According to r2SCAN+rVV10, Au2O6Ru in P21/c has a largest atomic moment of 0.61 μB, a magnetisation of 0.00 T, a size of the spin polarisation at Fermi level of 0.00 % and a lead of parallel spins over the best other order of -22 meV per magnetic atom.
According to r2SCAN+U, KMo3O6(PO4)2 in P21/m has a gap slope with pressure of -12.8 meV/GPa, a calculated gap slope with log volume of 0.40 eV, a calculated least direct gap slope with log volume of 0.33 eV, a log moment slope with log volume of 0.01 and a hydrostatic bulk modulus of 31.2 GPa.
At the DFT (r2SCAN) level, CO7Sc2Si in P-1 shows an electron Frohlich coupling of 6.38, a hole Frohlich coupling of 6.46 and a mean longitudinal polar phonon of 76 meV.
According to DFT (r2SCAN), Ba3O9PaZr2 in P-3m1 has a nearest neighbours (Zr–O) of 2.09 Å, a nearest neighbours (Pa–O) of 2.24 Å and a nearest neighbours (Ba–O) of 3.00 Å.
At the DFT (r2SCAN) level, CrMnGaC in P63mc shows a reflectance (450 nm) of 49 %, a reflectance (550 nm) of 48 %, a reflectance (633 nm) of 55 % and a reflectance (650 nm) of 54 %.
According to hybrid DFT (HSE06), FeGe3Mn5 in P63/mcm has a density of states within about 0.4 eV of the Fermi level of 0.300 states/eV per atom, a spin polarisation near the Fermi level of -45.56 % and a largest spin moment on one atom of 3.582 μB.
At the DFT (r2SCAN) level, O5OsSr2 in Pnma shows an electron density of states mass of 2.9 m_e, an effective density of conduction states at 300 K of 1.3e+20 per cm³, a distance to the next conduction band of its spin of 0.01 eV, a hole mass of 5.5 m_e, a hole density of states mass of 9.5 m_e and an effective density of valence states at 300 K of 7.4e+20 per cm³.
According to BEEF-vdW, Reuss's bound, as under hydrostatic pressure, xenotime holmium(III) phosphate has a bulk modulus of 130 GPa. Experiment gives it a bulk modulus of 152 GPa (zircon, single crystal, 300 K, high-pressure single-crystal XRD).